InAu2Bi (space group Pm)
functional: GGA-PBEsol
formation energy: -0.12 eV atom⁻¹

LaPtI (space group P-3m1)
functional: LDA
electron effective mass: 1.16 m_e

Mg5Ag (space group R32)
functional: LAK
calculated VBM–CBM gap: 0.00 eV

chalcopyrite BeGeP2, electron carriers
functional: HSE06 with spin–orbit coupling
highest power factor normalised by the relaxation time at 300 K with a Seebeck coefficient of magnitude no less than 100 microvolts per K: 6.1 ×10¹⁰ W/(m K² s)
highest power factor normalised by the relaxation time at 600 K with a Seebeck coefficient of magnitude no less than 100 microvolts per K: 28 ×10¹⁰ W/(m K² s)

Ag2MnF8 (space group P-3m1)
functional: r2SCAN+U
E above hull: 76 meV/atom
ρ: 4.75 g/cm3

YCrO4F (space group C2/m), (001) face, outermost layer O, subsurface Cr
functional: r²SCAN
E_surf: 0.30 J/m²

Sc5TiAg4 (space group P4/mmm)
functional: r²SCAN
N(E_F): 0.73 per eV per atom

Ga3AlN4 (space group Pmn21)
functional: HSE
volume: 11.1 A^3/atom

Fe3O4 (space group Imma)
functional: r2SCAN+U
ρ: 5.11 g/cm3
lab value: Fe3O4 (magnetite, inverse spinel, Fd-3m): density = 5.18 g/cm³

ZnWN2 (space group P63/mmc)
functional: LDA
remark: doubtful: the gap is so narrow that the bands may be inverted
hole conductivity effective mass (directional harmonic mean): 0.661 m_e

Bi2SbSe4 (space group C2/m)
functional: G₀W₀@r2SCAN
τ_e at 2 eV (G₀W₀): 6.4 fs
mean free path for inelastic scattering of 2 eV electrons at the G0W0 level: 2.2 nm
mean free path for inelastic scattering of 5 eV electrons at the G0W0 level: 1.7 nm
G0W0 hole lifetime at 2 eV: 13.9 fs
hole λ_inel (2 eV, G₀W₀): 3.9 nm

ZnMnF4 (space group C2/c)
functional: r2SCAN+U
3d orbital population per Zn atom (occupied states): 10
centroid of the occupied Zn 3d PDOS (E_VBM = 0): -4.37 eV
3d orbital population per Mn atom (occupied states): 5.1
centroid of the occupied Mn 3d PDOS (E_VBM = 0): -1.74 eV
2p orbital population per F atom (occupied states): 5.8
centroid of the occupied F 2p PDOS (E_VBM = 0): -4.13 eV

Sc2GaAs (space group Cmcm)
functional: r²SCAN
reflectivity at 450 nm: 43 %
reflectivity at 550 nm: 46 %
reflectivity at 633 nm: 47 %
reflectivity at 650 nm: 46 %

a-Si0.72La0.23Al0.05O1.111N0.499
functional: a learned potential
mass density: 3.684 g/cm3
number density: 73.967 atoms/nm³
⟨CN_cation⟩: 4.730

Sc3CuSi3 (space group C2/m)
functional: r²SCAN
stiffness coefficient c44: 91.2 GPa
stiffness coefficient c55: 71.7 GPa
stiffness coefficient c66: 74.9 GPa
stiffness coefficient c15: 1.9 GPa
stiffness coefficient c25: 3.5 GPa
stiffness coefficient c35: 1.4 GPa

Bi3Se4 (space group R-3m)
functional: r2SCAN+rVV10
temperature derivative of thermal pressure in the a direction at 300 K: 1.6 MPa/K
thermal pressure slope ∂P_th/∂T along b at 300 K: 1.6 MPa/K
thermal pressure coefficient along the c axis at 300 K: 1.9 MPa/K

CeMn2GaO6 (space group R3)
functional: r2SCAN+U shifted to the HSE06 gap
ordinary refractive index at 589 nm: 2.99
n (E ∥ c, λ = 589 nm): 3.74

Y4SnS2 (space group Cmcm)
functional: r2SCAN+rVV10
reflectivity at 450 nm: 39 %
reflectivity at 550 nm: 38 %
reflectivity at 633 nm: 40 %
reflectivity at 650 nm: 40 %

ordered Hg0.5Zn0.5Se0.5S0.5 (space group Cc), -2.4% uniaxial strain along [010]
functional: MACE-MPA-0 (machine-learned potential)
strain energy per atom: 2.380 meV/atom
uniaxial normal stress (compression negative): -1.259 GPa

KInSe2 (space group C2/c), on the r2SCAN+rVV10 structure
functional: CAM-B3LYP
calculated VBM–CBM gap: 5.04 eV
lab value: KInSe2 (C2/c): band gap = 2.71 eV (film, UV/visible spectroscopy)

TiVW2 (space group F-43m)
functional: r²SCAN
plasma frequency: 4.51 eV
Fermi-surface rms average of v_F: 4.02 ×10⁵ m/s
ρλ: 10.4 ×10⁻¹⁶ Ω m²

Ba3Sc2Bi4 (space group C2/m), +0.75% biaxial strain in the (100) plane
functional: r²SCAN
electron effective mass: 1.14 m_e

CaZnAl2 (space group Cmcm)
functional: r²SCAN
principal component of the electric field gradient at the zinc site: 2.64 ×10²¹ V/m²
η of the EFG at Zn: 0.42
modulus of the zinc nuclear quadrupole coupling e²Qq/h: 7.78 MHz
maximum zinc nuclear quadrupole resonance (NQR) frequency: 2.26 MHz

TmBi2O4Br (space group P4/mmm)
functional: r²SCAN
remark: without LO-TO splitting
ω_max(Γ): 557 cm⁻¹